[LDA] L12 CrPt3: V/N = 14 A^3/atom [lab value: volume 14.52 Å³/atom (diffraction)]
[r2SCAN+rVV10] AgSb2Te4 (No. 166): electronic density of states N(E_F) with SO coupling = 0.43 per eV per atom
[r2SCAN+rVV10] Tl2ZnI4 (No. 4): single-crystal elastic constant C11 = 24.6 GPa, single-crystal elastic constant C12 = 10.2 GPa, single-crystal elastic constant C13 = 12.4 GPa, single-crystal elastic constant C22 = 24.3 GPa, single-crystal elastic constant C23 = 10.6 GPa, single-crystal elastic constant C33 = 23.7 GPa
[r2SCAN+rVV10 and r2SCAN] Cd2TeSe (No. 160): average electronic dielectric constant = 7.20
[r²SCAN] Hf4GaC3 (No. 194): bulk modulus = 184 GPa
[PBEsol] La4O (No. 221): bulk modulus = 53 GPa
[r²SCAN] IrPtB (No. 11): spectral reflectance R(λ) at 450 nm = 49 %, spectral reflectance R(λ) at 550 nm = 59 %, spectral reflectance R(λ) at 633 nm = 66 %, spectral reflectance R(λ) at 650 nm = 66 %
[HSE06] Sn2Ge2SeS3 (No. 6): computed energy band gap = 1.1 eV
[r²SCAN] Sr2MgCu3As4 (No. 115): ε_2^inter(3 eV) = 13, ε_2^inter(5 eV) = 8.6
[r2SCAN+U] Ag2NiMnO4 (No. 10): vibrational free energy at 50 K = 62 meV/atom, vibrational free energy at 100 K = 60 meV/atom, vibrational free energy at 200 K = 50 meV/atom, vibrational free energy at 298 K = 32 meV/atom, vibrational free energy at 600 K = -60 meV/atom, vibrational free energy at 1000 K = -238 meV/atom
[r2SCAN+rVV10] rhombohedral Ba2NF(01-12)/trigonal SrMg2Bi2(0001), fit 2: interfacial work of separation = 0.733 J m⁻², smallest cross-interface atomic separation = 2.00 Å, interface dipole (ID) = -1.86 eV
[r²SCAN] Y3Rh5Ga2 (P4/mbm): ħω_p = 4.03 eV, rms electron group velocity at E_F = 4.81 ×10⁵ m/s, ρλ = 15.7 ×10⁻¹⁶ Ω m², smallest intraband plasma frequency = 3.23 eV, maximum Drude plasma frequency = 5.29 eV, resistivity scaling figure of merit ρλ for the best axis = 8.91 ×10⁻¹⁶ Ω m²
[HSE06] NaBaVF6 (P312): computed energy band gap = 3.7 eV
[r²SCAN] (110)-oriented TiGaAl2 surface (No. 139): workfunction = 4.2 eV
[r2SCAN+rVV10] InPuCl4 (No. 15): minimum plutonium–chlorine bond distance d_min = 2.67 Å, minimum indium–chlorine bond distance d_min = 2.96 Å
[r²SCAN] hexagonal lanthanum(III) oxide, interstitial Ti diffusion, q=+2, unpaired electrons: 2 (remark: The lowest form's or the saddle's largest moves, in the smaller cell and then in HSE06, add up to over 0.8 Å, so HSE06's value is less sure): migration barrier in the (0 0 1) plane = 1.52 eV
[r²SCAN] Mg3NiIr2In3 (P-62m): C_abs/V of a small sphere in water (400–700 nm) = 20 μm²/μm³, C_abs/V of a small sphere in water (700–1350 nm) = 4.4 μm²/μm³
[r2SCAN+rVV10] C19H8AuCl10Tl (P-1): ⟨V_Bader⟩(Tl) = 30.3 Å^3, ⟨V_Bader⟩(Au) = 26.0 Å^3, ⟨V_Bader⟩(C) = 9.6 Å^3, ⟨V_Bader⟩(H) = 6.8 Å^3, ⟨V_Bader⟩(Cl) = 28.1 Å^3
[r²SCAN] Zr4GeTa2O14 (No. 15): V/N = 12 A^3/atom
[r²SCAN] SrPtSn4 (Cmcm): L* = 84, redness (a*) = 2, color parameter b* = 2, chroma (C*_ab) = 3
[r²SCAN] CuMgP4O12 (No. 15): single-crystal elastic constant C46 = -1.5 GPa
[r²SCAN] MnCo5 (No. 123): bare intraband plasma frequency ħω_p = 6.19 eV, lowest volume plasmon energy E_p = 15.43 eV, Q_LSP (−ε′/ε″) at 633 nm = 0.11, solar energy absorption of an opaque layer = 35 %, visible transmittance T_vis at a film thickness of 10 nm = 24 %, hyperbolic bandwidth = 0.00 eV
[r2SCAN+rVV10] C11H9F2N3O (No. 2): electron effective mass m_e* (10° off the b-axis) = 22 m₀
[r2SCAN+rVV10 with HSE06 band edges] AcBi3S6 (No. 11), Ac on the Bi site, on the 2e position, fractional coordinates 0.81, 0.25, 0.52 (remark: further charges may be stable): ε(0/2+) − E_v = 0.03 eV, E_c − ε(0/2+) = 2.01 eV
[r²SCAN] ZrNi6Ge6 (No. 191): minimum nickel–germanium bond distance d_min = 2.43 Å, minimum Ge–Ge interatomic distance = 2.47 Å, minimum zirconium–germanium bond distance d_min = 2.64 Å
[DD-r2SCANH] zincblende beryllia: computed energy band gap = 10.8 eV [lab value: BeO (wurtzite, P63mc): band gap 10.6 eV]
[r²SCAN] Ru2TiGa (P4/mmm): ε_2^inter(0.5 eV) = 46, ε_2^inter(0.75 eV) = 14, ε_2^inter(1 eV) = 4.6, ε_2^inter(1.25 eV) = 7.5, ε_2^inter(1.5 eV) = 12, ε_2^inter(2 eV) = 20
[vdW-DF3-opt2] barium zinc fluoride (BaZnF4) (No. 36): C33 = 77.1 GPa, C44 = 18.3 GPa, C66 = 28.5 GPa
[r²SCAN] VNi15Sb4 (No. 123): volume magnetization μ_0M = 0.078 T, spin polarisation at the Fermi level = 5 %
[r²SCAN] BaRh2Zn2 (I4/mmm): number of 5p electrons per barium atom in filled states = 6.0, centre of gravity of the occupied Ba 5p states with respect to the Fermi energy = -12.92 eV, number of 4d electrons per rhodium atom in filled states = 8.9, centre of gravity of the occupied Rh 4d states with respect to the Fermi energy = -1.54 eV, number of 3d electrons per zinc atom in filled states = 10, centre of gravity of the occupied Zn 3d states with respect to the Fermi energy = -6.78 eV
[r²SCAN] BeSnP2 (I-42d): refractive index for light polarized perpendicular to the c axis = 3.162, refractive index for light polarized along the c axis = 3.071
[r2SCAN+rVV10] C14H16Ag2F6N6O8S2 (No. 12): number of 4d electrons per silver atom in filled states = 9.8, occupied Ag 4d band center relative to the valence band maximum = -2.15 eV, number of 2p electrons per carbon atom in filled states = 2.3, occupied C 2p band center relative to the valence band maximum = -6.22 eV, number of 2p electrons per oxygen atom in filled states = 4.9, occupied O 2p band center relative to the valence band maximum = -4.49 eV